Computed values

Task: estimate the HSE06 hybrid DFT result for aluminum americium sulfide (AlAm3S6) (space group No. 36).
Answer: calculated energy band gap 1.6 eV

Task: estimate the HSE06 hybrid DFT result for barium copper selenide (Ba2Cu3Se5) (space group No. 65).
Answer: calculated energy band gap 0.0 eV

Q: What does OFR2 give for Mg2SnGe2O8 (space group C2/m)?
A: The calculated energy band gap is 2.9 eV.

Task: estimate the HSE06 hybrid DFT result for cesium strontium calcium bromide (Cs4SrCa3Br12) (space group No. 229).
Answer: calculated energy band gap 5.6 eV

Q: What does HSE06 hybrid DFT give for magnesium hafnium tin oxide (Mg4HfSnO8) (space group No. 216)?
A: The calculated energy band gap is 4.4 eV.

Task: estimate the r2SCAN meta-GGA result for Rb3LiHg2F9 (space group P-3m1).
Answer: calculated energy band gap 0.0 eV

Task: estimate the r2SCAN meta-GGA result for Cu2MgAlS4 (space group I-42m).
Answer: calculated energy band gap 0.0 eV

Task: estimate the HSE06 hybrid DFT result for the (100) surface of ZrS2 (space group P21/m) (4.8 Å film).
Answer: calculated energy band gap 1.8 eV
As measured, ZrS2 (P-3m1) has a band gap of 1.68 eV (n-type).

Task: estimate the r²SCAN+rVV10 result for Ca6SbSe4 (space group Cmcm).
Answer: calculated energy band gap 0.0 eV

Q: What does HSE06 hybrid DFT give for magnesium platinum boride (Mg2Pt4B) (space group No. 65) ((001) plane strained biaxially by -1%)?
A: The calculated energy band gap is 0.0 eV.

Q: What does r²SCANh give for langasite-type Ga5La3O14Sn?
A: The calculated energy band gap is 5.0 eV.
Experimentally, Ga5La3O14Sn (P321) has a band gap of 4.6 eV (UV-vis absorption edge).

Q: What does r²SCAN+rVV10 give for barium cerium uranium selenide (Ba2CeUSe6) (space group No. 14)?
A: The calculated energy band gap is 0.0 eV.

Q: What does HSE06 hybrid DFT give for CdO (space group Fm-3m)?
A: The calculated energy band gap is 0.9 eV.
When it is measured, the optical gap is 2.29 eV (polycrystal, direct, Burstein-shifted, electron concentration 0.9 to 1.6e20 cm-3, photocurrent quantum yield spectra).

Task: estimate the HSE06+D3 result for alpha-neodymium(III) sulfide (remark: 4f levels left out).
Answer: calculated energy band gap 1.4 eV
Measurements on Nd2S3 (phase not stated) find a band gap of 2.7 eV.

Q: What does r2SCAN meta-GGA give for Al5BiN2P2 (space group No. 119)?
A: The calculated energy band gap is 0.0 eV.

Q: What does HSE06 hybrid DFT give for barium strontium gold oxide (BaSrAuO3) (space group No. 12)?
A: The calculated energy band gap is 0.8 eV.